CaCl2 (No. 60)
functional: PET-OMAD-S (machine-learned potential)
Voigt–Reuss–Hill shear modulus: 10.06 GPa
Hill-averaged Young's modulus: 27.15 GPa
ΔE relative to Pnnm: -0.440 meV/atom
VRH Poisson's ratio: 0.350
polycrystalline P-wave velocity: 4.376 km s⁻¹
transverse sound velocity v_t of the polycrystalline aggregate: 2.102 km s⁻¹

CuIn4AlS8 (No. 111)
functional: PET-OMat-S (machine-learned potential)
Voigt–Reuss–Hill shear modulus: 19.47 GPa
Hill-averaged Young's modulus: 49.05 GPa
elastic tensor component C11: 52.18 GPa
elastic tensor component C12: 28.73 GPa
elastic tensor component C13: 25.19 GPa
elastic tensor component C33: 45.35 GPa

Li2Pb2S3 (No. 12)
functional: HSE06
Voigt–Reuss–Hill shear modulus: 19.23 GPa
Hill-averaged Young's modulus: 46.81 GPa
VRH Poisson's ratio: 0.217
polycrystalline P-wave velocity: 3.152 km s⁻¹
transverse sound velocity v_t of the polycrystalline aggregate: 1.894 km s⁻¹
Debye temperature from elastic constants: 218.6 K

SrCO3 (No. 44)
functional: PBEsol
Voigt–Reuss–Hill shear modulus: 16.43 GPa
Hill-averaged Young's modulus: 45.33 GPa
VRH Poisson's ratio: 0.380
polycrystalline P-wave velocity: 4.821 km s⁻¹
transverse sound velocity v_t of the polycrystalline aggregate: 2.124 km s⁻¹
measured: SrCO3 (Pnma): shear modulus = 31 GPa (Brillouin scattering), longitudinal speed of sound = 5.3 km/s (isotropic average from Brillouin elastic constants), transverse speed of sound = 2.8 km/s (isotropic average from Brillouin elastic constants)

BaSO4 (No. 63)
functional: PBEsol
Voigt–Reuss–Hill shear modulus: 17.21 GPa
Hill-averaged Young's modulus: 46.13 GPa
VRH Poisson's ratio: 0.341
polycrystalline P-wave velocity: 4.291 km s⁻¹
transverse sound velocity v_t of the polycrystalline aggregate: 2.110 km s⁻¹
measured: BaSO4 (barite, Pnma): shear modulus = 22.3 GPa, Young's modulus = 57.8 GPa (polycrystal, natural massive barite), Poisson's ratio = 0.31, longitudinal speed of sound = 4340 m/s (isotropic average, natural mineral), transverse speed of sound = 2.22 km/s (isotropic polycrystalline average)

CdLaZnIn2 (No. 119)
functional: PET-MAD-S 1.6 (machine-learned potential)
Voigt–Reuss–Hill shear modulus: 20.28 GPa
Hill-averaged Young's modulus: 55.30 GPa
elastic tensor component C11: 95.26 GPa
elastic tensor component C12: 51.12 GPa
elastic tensor component C13: 51.59 GPa
elastic tensor component C33: 110.1 GPa

LaBiFeAlO6 (No. 146)
functional: PBEsol
remark: not the ground state
Voigt–Reuss–Hill shear modulus: 79.46 GPa
Hill-averaged Young's modulus: 205.2 GPa
elastic tensor component C11: 292.7 GPa
elastic tensor component C12: 136.6 GPa
elastic tensor component C13: 90.53 GPa
elastic tensor component C33: 262.7 GPa

ordered ZnAl0.75Ga0.25AsO (No. 1)
functional: MACE-MPA-0 (machine-learned potential)
Voigt–Reuss–Hill shear modulus: 25.98 GPa
Hill-averaged Young's modulus: 70.66 GPa
VRH Poisson's ratio: 0.360
polycrystalline P-wave velocity: 4.997 km s⁻¹
transverse sound velocity v_t of the polycrystalline aggregate: 2.337 km s⁻¹
Debye temperature from elastic constants: 305.0 K

ordered SrIn1.5Ga0.5O4 (No. 166)
functional: HSE06
Voigt–Reuss–Hill shear modulus: 35.15 GPa
Hill-averaged Young's modulus: 97.00 GPa
excess enthalpy over a mechanical mixture of Fd-3m SrIn2O4 and Fd-3m SrGa2O4: 8.211 meV/atom
VRH Poisson's ratio: 0.380
polycrystalline P-wave velocity: 5.535 km s⁻¹
transverse sound velocity v_t of the polycrystalline aggregate: 2.437 km s⁻¹

MgCu2VTe4 (No. 121)
functional: PET-OMat-S (machine-learned potential)
Voigt–Reuss–Hill shear modulus: 11.61 GPa
Hill-averaged Young's modulus: 32.16 GPa
elastic tensor component C11: 57.98 GPa
elastic tensor component C12: 41.27 GPa
elastic tensor component C13: 41.38 GPa
elastic tensor component C33: 55.91 GPa

La4BiSbO4 (No. 65)
functional: SevenNet-l3i5 (machine-learned potential)
Voigt–Reuss–Hill shear modulus: 22.08 GPa
Hill-averaged Young's modulus: 59.05 GPa
maximum zone-centre vibrational frequency of the computational cell: 511.0 cm⁻¹
excess enthalpy over a mechanical mixture of I4/mmm La2BiO2 and I4/mmm La2SbO2: -0.653 meV/atom
VRH Poisson's ratio: 0.337
polycrystalline P-wave velocity: 3.659 km s⁻¹

Ag2AlGaO4 (R-3m), 1 + 1 superlattice
functional: MACE-MPA-0 (machine-learned potential)
Voigt–Reuss–Hill shear modulus: 61.35 GPa
Hill-averaged Young's modulus: 161.6 GPa
elastic tensor component C11: 240.7 GPa
elastic tensor component C12: 85.87 GPa
elastic tensor component C13: 66.64 GPa
elastic tensor component C33: 438.1 GPa

MoW2Ni3P3 (No. 38)
functional: MACE-MPA-0 (machine-learned potential)
Voigt–Reuss–Hill shear modulus: 92.12 GPa
Hill-averaged Young's modulus: 250.0 GPa
maximum zone-centre vibrational frequency of the computational cell: 368.6 cm⁻¹
excess enthalpy over a mechanical mixture of P-62m WNiP and P-62m MoNiP: -0.645 meV/atom
VRH Poisson's ratio: 0.357
polycrystalline P-wave velocity: 6.094 km s⁻¹

ScBr3 (No. 176)
functional: r2SCAN
Voigt–Reuss–Hill shear modulus: 6.60 GPa
Hill-averaged Young's modulus: 16.06 GPa
elastic tensor component C11: 6.95 GPa
elastic tensor component C12: 1.84 GPa
elastic tensor component C13: 3.75 GPa

Zr2PdAu3Al2 (No. 156)
functional: MACE-MPA-0 (machine-learned potential)
Voigt–Reuss–Hill shear modulus: 55.25 GPa
Hill-averaged Young's modulus: 145.6 GPa
elastic tensor component C11: 202.6 GPa
elastic tensor component C12: 111.6 GPa
elastic tensor component C13: 77.51 GPa
elastic tensor component C33: 262.3 GPa

ordered In0.8Ga0.2As (No. 82)
functional: PBEsol
Voigt–Reuss–Hill shear modulus: 28.74 GPa
Hill-averaged Young's modulus: 73.99 GPa
elastic tensor component C11: 90.02 GPa
elastic tensor component C12: 38.35 GPa
elastic tensor component C13: 45.26 GPa
elastic tensor component C33: 83.62 GPa

Rb2ZnGeSe4 (No. 125)
functional: PET-OMAD-S (machine-learned potential)
Voigt–Reuss–Hill shear modulus: 15.58 GPa
Hill-averaged Young's modulus: 38.19 GPa
maximum zone-centre vibrational frequency of the computational cell: 276.3 cm⁻¹
ΔE vs. I-42m order: 7.301 meV/atom
VRH Poisson's ratio: 0.225
polycrystalline P-wave velocity: 3.038 km s⁻¹

La2Cr2CSi2 (No. 139)
functional: SevenNet-0 (machine-learned potential)
Voigt–Reuss–Hill shear modulus: 24.87 GPa
Hill-averaged Young's modulus: 64.79 GPa
elastic tensor component C11: 149.3 GPa
elastic tensor component C12: 54.12 GPa
elastic tensor component C13: 38.64 GPa
elastic tensor component C33: 42.68 GPa

ordered Cs0.5K0.5O4Br0.5Cl0.5 (No. 160)
functional: HSE06
Voigt–Reuss–Hill shear modulus: 4.63 GPa
Hill-averaged Young's modulus: 12.40 GPa
excess enthalpy over a mechanical mixture of R-3m CsKO8Cl2 and R-3m CsKO8Br2: 1.261 meV/atom
VRH Poisson's ratio: 0.340
polycrystalline P-wave velocity: 2.495 km s⁻¹
transverse sound velocity v_t of the polycrystalline aggregate: 1.228 km s⁻¹

SrAgSb (No. 187)
functional: MACE-MPA-0 (machine-learned potential)
Voigt–Reuss–Hill shear modulus: 21.60 GPa
Hill-averaged Young's modulus: 54.13 GPa
elastic tensor component C11: 82.66 GPa
elastic tensor component C12: 37.84 GPa
elastic tensor component C13: 13.03 GPa
elastic tensor component C33: 52.89 GPa

TiMoCo6 (No. 123)
functional: PET-OMat-S (machine-learned potential)
Voigt–Reuss–Hill shear modulus: 115.8 GPa
Hill-averaged Young's modulus: 292.0 GPa
elastic tensor component C11: 299.8 GPa
elastic tensor component C12: 161.6 GPa
elastic tensor component C13: 155.1 GPa
elastic tensor component C33: 293.2 GPa

BaMg3O4 (Pm-3m)
functional: PBEsol
Voigt–Reuss–Hill shear modulus: 62.22 GPa
Hill-averaged Young's modulus: 157.3 GPa
VRH Poisson's ratio: 0.264
polycrystalline P-wave velocity: 6.763 km s⁻¹
transverse sound velocity v_t of the polycrystalline aggregate: 3.831 km s⁻¹
Debye temperature from elastic constants: 533.6 K

Ba2TiFeO6 (No. 225)
functional: PBEsol
remark: doubtful
Voigt–Reuss–Hill shear modulus: 114.2 GPa
Hill-averaged Young's modulus: 282.9 GPa
elastic tensor component C11: 306.7 GPa
elastic tensor component C12: 117.5 GPa
elastic tensor component C44: 129.5 GPa
VRH Poisson's ratio: 0.239

Li6H5F (No. 12)
functional: LDA
Voigt–Reuss–Hill shear modulus: 47.09 GPa
Hill-averaged Young's modulus: 105.5 GPa
maximum zone-centre vibrational frequency of the computational cell: 1053 cm⁻¹
excess enthalpy over a mechanical mixture of Fm-3m LiF and Fm-3m LiH: 13.07 meV/atom
VRH Poisson's ratio: 0.121
polycrystalline P-wave velocity: 9.636 km s⁻¹

InSe (No. 186)
functional: r2SCAN+D3(BJ)
Voigt–Reuss–Hill shear modulus: 14.93 GPa
Hill-averaged Young's modulus: 37.79 GPa
elastic tensor component C11: 69.67 GPa
elastic tensor component C12: 23.33 GPa
elastic tensor component C13: 11.36 GPa

GaAlNP (Pmc21)
functional: PBEsol
Voigt–Reuss–Hill shear modulus: 65.70 GPa
Hill-averaged Young's modulus: 167.2 GPa
VRH Poisson's ratio: 0.272
calculated Vickers hardness (empirical relation): 9.920 GPa
polycrystalline P-wave velocity: 7.330 km s⁻¹
transverse sound velocity v_t of the polycrystalline aggregate: 4.100 km s⁻¹

CdHgZn2Te4 (Pm)
functional: PET-OMat-S (machine-learned potential)
Voigt–Reuss–Hill shear modulus: 16.35 GPa
Hill-averaged Young's modulus: 42.82 GPa
VRH Poisson's ratio: 0.309
polycrystalline P-wave velocity: 3.143 km s⁻¹
transverse sound velocity v_t of the polycrystalline aggregate: 1.651 km s⁻¹
Debye temperature from elastic constants: 171.3 K

Ca2PdRh3Ge2P2 (No. 5)
functional: MACE-MPA-0 (machine-learned potential)
Voigt–Reuss–Hill shear modulus: 43.58 GPa
Hill-averaged Young's modulus: 112.9 GPa
maximum zone-centre vibrational frequency of the computational cell: 288.4 cm⁻¹
excess enthalpy over a mechanical mixture of I4mm CaRh2GeP and I4mm CaPd2GeP: 18.28 meV/atom
VRH Poisson's ratio: 0.296
polycrystalline P-wave velocity: 4.721 km s⁻¹

Ti2VMoC4 (No. 12)
functional: PET-OMat-S (machine-learned potential)
Voigt–Reuss–Hill shear modulus: 182.2 GPa
Hill-averaged Young's modulus: 448.5 GPa
VRH Poisson's ratio: 0.231
polycrystalline P-wave velocity: 9.241 km s⁻¹
transverse sound velocity v_t of the polycrystalline aggregate: 5.467 km s⁻¹
Debye temperature from elastic constants: 839.8 K

Sr2PtCu3 (No. 166)
functional: MACE-MPA-0 (machine-learned potential)
Voigt–Reuss–Hill shear modulus: 24.39 GPa
Hill-averaged Young's modulus: 64.93 GPa
elastic tensor component C11: 92.55 GPa
elastic tensor component C12: 46.06 GPa
elastic tensor component C13: 48.08 GPa
elastic tensor component C33: 108.9 GPa

Y2Ta2C3 (C2/m)
functional: SevenNet-0 (machine-learned potential)
Voigt–Reuss–Hill shear modulus: 58.18 GPa
Hill-averaged Young's modulus: 152.3 GPa
VRH Poisson's ratio: 0.309
polycrystalline P-wave velocity: 4.950 km s⁻¹
transverse sound velocity v_t of the polycrystalline aggregate: 2.602 km s⁻¹
Debye temperature from elastic constants: 344.5 K

InGaSTe (P-3m1)
functional: rVV10
Voigt–Reuss–Hill shear modulus: 13.33 GPa
Hill-averaged Young's modulus: 34.53 GPa
elastic tensor component C11: 55.64 GPa
elastic tensor component C12: 22.35 GPa
elastic tensor component C13: 15.84 GPa
elastic tensor component C33: 38.93 GPa